The ionization potential of hydrogen is 13.60 eV.

Helium's ionization potential is 24.59 eV.

The element lithium has an ionization potential of 5.39 eV.

The ionization potential of beryllium is 9.32 eV.

The ionization potential of boron is 8.30 eV.

The ionization potential of carbon is 11.26 eV.